{"formula": "monoclinic Er1 H1 O5 S1", "sg": "P21/c, No. 14", "xc": "r²SCAN shifted to the HSE06 gap", "refractive index at 589 nm (along b)": 1.71, "refractive index at 589 nm (at 59° from a)": 1.71, "refractive index at 589 nm (at 17° from c)": 1.72}
{"formula": "tetragonal Cd4 Mg1 S5", "sg": "I-4, No. 82", "case": "n-type carriers", "xc": "HSE06 + spin-orbit coupling", "highest power factor over relaxation time (300 K) [×10¹⁰ W/(m K² s)]": 1.8, "highest power factor over relaxation time (600 K) [×10¹⁰ W/(m K² s)]": 5.0, "highest power factor over relaxation time (900 K) [×10¹⁰ W/(m K² s)]": 9.0}
{"formula": "rhombohedral Fe8 In1 Ti3", "sg": "R3m, No. 160", "xc": "DFT (r2SCAN)", "bulk modulus [GPa]": 139}
{"formula": "hexagonal Cu1 Ge1 Se7 Tb3", "sg": "P63, No. 173", "xc": "DFT (r2SCAN)", "electrons per atom (filled shells, Se 4p)": 4.6, "band centre from the valence band top (filled shells, Se 4p) [eV]": -2.61}
{"formula": "orthorhombic C1 O2", "sg": "Pbcn, No. 60", "xc": "HISS", "calculated band gap [eV]": 9.33}
{"formula": "orthorhombic Au1 K1 Se3 Th1", "sg": "Cmcm, No. 63", "xc": "r²SCAN+rVV10", "volume [Å³ per atom]": 27.7}
{"formula": "a-Nb20.5La5.7Bi3.8Si1.6O68.5", "xc": "r²SCAN+rVV10", "remark": "a learned potential made the glass", "harmonic heat capacity (500 K) [J/(g K)]": 0.478, "harmonic heat capacity (600 K) [J/(g K)]": 0.494}
{"formula": "L21 Ni2TiSn", "xc": "r²SCAN, corrected for spin-orbit coupling", "energy of formation [eV per atom]": -0.43, "experiment": "formation enthalpy = -187 kJ/mol (298 K, direct reaction calorimetry)"}
{"formula": "orthorhombic Cr2 Mn1 Ru1", "sg": "Pmmm, No. 47", "xc": "DFT (r2SCAN)", "calculated band gap [eV]": 0.00}
{"formula": "monoclinic Rb3 S3 Si1", "sg": "C2/m, No. 12", "xc": "r²SCAN+rVV10", "energy above hull [meV/atom]": 0.0, "cohesive energy [eV/atom]": 3.71, "density [g/cm³]": 3.03}
{"formula": "monoclinic Ge1 N4 Si1 Zn2", "sg": "P21, No. 4", "xc": "DFT (r2SCAN)", "volume [Å³ per atom]": 10.8}
{"formula": "tetragonal Cu2 Ge1 Mn1", "sg": "P4/mmm, No. 123", "xc": "DFT (r2SCAN)", "nearest neighbours (Cu–Cu) [Å]": 2.61, "nearest neighbours (Mn–Ge) [Å]": 2.61}